Computed values

r²SCAN gives intermetallic CaNiZn (No. 12) a Ni quadrupolar coupling constant CQ (absolute value) of 9.41 MHz, a highest ν_NQR(Ni) of 4.88 MHz, an EFG Vzz (Zn) of 7.10 ×10²¹ V/m², a Zn quadrupolar asymmetry parameter ηQ of 0.13, a Zn quadrupolar coupling constant CQ (absolute value) of 20.9 MHz and a highest ν_NQR(Zn) of 6.26 MHz.
MACE-MPA-0 (machine-learned potential) predicts that Sn2CoN2 (I4/mmm) (remark: doubtful: it relaxed to a cell whose proportions differ from the given one's by over 8%) has a lowest optical-branch frequency at the BZ center (negative for an imaginary mode) of 50.58 cm⁻¹.
r²SCAN+U gives Fe3O16P4Sb (No. 6) an incompressibility of 46 GPa.
HSE06 gives BaGa2Se6Si (No. 1) a calculated minimum vertical gap between the valence and conduction bands of 3.21 eV. In experiments on BaGa2Se6Si (trigonal, R3), the band gap is 2.88 eV.
r²SCAN+U+rVV10 predicts that ordered Cs1.5Li0.5CoBr4 (No. 164) has a valence-band hole effective mass within the ab plane of 8.6 m_0 and a mh* (∥ c) of 22 m_0.
r²SCAN predicts that Ba3O11Te4 (No. 2) has an electron Fröhlich parameter αe of 6.39 and an averaged LO-phonon energy ELO of 33 meV.
HSE06 predicts that ordered CuGa0.5Al0.5S2 (No. 82) (uniaxially strained by -1.5% along [110]) has a V/N of 19 A^3/atom.
r²SCAN predicts that RhPt2B (rhodium platinum boride) (No. 59) has a CIELAB lightness L* of 82, a CIELAB a* of 1, a colour coordinate b* of 8 and a CIE 1976 a,b chroma of 8.
LDA gives a neutral potassium vacancy (V_K) in elpasolite AlH6K2Li (40 atoms per supercell) a calculated largest Eg near the Fermi energy of 2.197 eV and a calculated E_gap (HOMO-LUMO) of 0.000 eV.
r²SCAN+rVV10 predicts that O7Se2U (No. 2) has a Bader volume averaged over U sites of 14.5 Å³, a Bader volume averaged over Se sites of 15.8 Å³ and a Bader volume averaged over O sites of 15.5 Å³.
r²SCAN+U gives Cu3TaO4 (copper tantalum oxide) (No. 197) a ΔEf of -1.6 eV/atom.
GGA-PBEsol predicts that Ca2BiInS5 (calcium bismuth indium sulfide) (No. 36) has a V/N of 23 A^3/atom.
r²SCAN predicts that SrAg3In2 (P63/mmc) has an optical absorption per unit volume of a small spherical particle in water between 400 and 700 nm of 19 μm²/μm³ and an optical absorption per unit volume of a small spherical particle in water between 700 and 1350 nm of 4.3 μm²/μm³.
r²SCAN predicts that the intermetallic Lu2Hf3 (010) surface (No. 11) has a workfunction of 3.9 eV.
r²SCAN gives Sr2Hf7O16 (strontium hafnium oxide) (No. 148) (300 K) a frequency ω at which the normalized cumulative κL reaches 50% of 56 cm⁻¹ and a frequency ω at which the normalized cumulative κL reaches 90% of 145 cm⁻¹.
HLE16 gives HgB2C8N8 (P-3m1) (at 1 GPa) a me* of 1.48 m_0.
r²SCAN+D3(BJ) gives C6H6O7 (No. 19) a hole effective mass (harmonic mean over directions) of 7.377 m_0.
r²SCAN+rVV10 predicts that C16H14N2NiO5 (No. 2) has a density of states effective mass for electrons of 7.3 m_0, an electron effective density of states (Nc) at 300 K of 5e+20 cm⁻³, an energy offset of the next same-spin conduction band of 0.03 eV, a mh* (DOS) of 16 m_0, a Nv at 300 K of 1.6e+21 cm⁻³ and an energy separation to the next valence band of the same spin of 0.39 eV.
r²SCAN predicts that monoclinic double perovskite HoNbO6Sr2 (600 K) has a lattice thermal conductivity κL in the a direction of 1.7 W/(m·K), a lattice thermal conductivity κl in the b direction of 1.6 W/(m·K) and a κL along c of 1.7 W/(m·K).
r²SCAN predicts that β-tantalum metal (No. 113) (remark: without LO-TO splitting) has a maximum zone-center phonon frequency (no LO-TO splitting) of 234 cm⁻¹.
r²SCAN+rVV10 predicts that CsRbPuBr6 (cesium rubidium plutonium bromide) (No. 163) has a net magnetic moment μ of 0.4 Bohr magnetons per atom.
HSE06 gives CuFeCm2O6 (P21/c) a calculated minimum vertical gap between the valence and conduction bands of 1.84 eV.
r²SCAN+rVV10 predicts that PbS(110) deposited on PrAlO3(11-20) has a work of separation per unit area of 1.03 J/m^2, a minimum atom–atom distance between film and substrate of 2.31 Å and a dipole-induced potential shift at the interface of -0.49 eV.
r²SCAN predicts that Lu2Hf2N3 (lutetium hafnium nitride) (No. 166) has a calculated E_gap of 0.0 eV.
r²SCAN predicts that Ag4InNbS6 (P3) has a V/N of 21 A^3/atom.
r²SCAN predicts that CsScGeBr6 (P312) (at 4 GPa) has a lowest optical-branch frequency at the BZ center (negative for an imaginary mode) of -37.77 cm⁻¹, an average high-frequency dielectric constant of 4.139 and an orientationally averaged refractive index in the long-wavelength limit of 2.035.
r²SCAN+U predicts that a neutral sodium vacancy (Vac_Na) in Na3VF6 (sodium hexafluorovanadate(III)) (No. 14) (Wyckoff position 4e at (0.22, 0.06, 0.74), Na-rich limit) has a ΔM_net of -1 Bohr magnetons.
r²SCAN gives Ca2IrPd3Sb4 (calcium iridium palladium antimonide) (No. 115) a mean Bader charge on calcium atoms of 1.47 e, a mean Bader charge on iridium atoms of -1.02 e, a mean Bader charge on palladium atoms of -0.71 e and a mean Bader charge on antimony atoms of 0.05 e.
r²SCAN gives CeNi4Si (cerium nickel silicide) (No. 65) a bare intraband plasma frequency ħω_p of 3.72 eV, a lowest of the three principal unscreened plasma energies of 3.20 eV, a lowest plasmon energy of 16.30 eV, a −ε1/ε2 at 633 nm of 0.40, a solar absorptivity of the opaque material of 35 % and a T_lum (film thickness 10 nm) of 23 %.
r²SCAN+rVV10 predicts that C13H23N3O3 (No. 1) has a V/N of 8 A^3/atom. In experiments on C13H23N3O3 (P1), the volume is 8.89 Å³/atom (293 K, diffraction).
r²SCAN predicts that Mg2CoCr3S8 (magnesium cobalt chromium sulfide) (No. 166) has an antiferromagnetic ordering temperature of 79 K, a T_MFA of 145 K, a Weiss constant θ of 114 K, a bandwidth of the spin-wave dispersion of 43 meV and a spin-wave velocity along the fastest direction of 2.4 km/s.
HSE06 gives a fluorine interstitial defect (F_i) in a-Al50N50 (at.%) (site-to-site average) (remark: this method failed its lab check in oxides; a learned potential made the glass; the carrier often lies away from the defect) a (0/-) defect level above the top of the valence band of 0.81 eV and a (0/-) defect level below the bottom of the conduction band of 2.71 eV.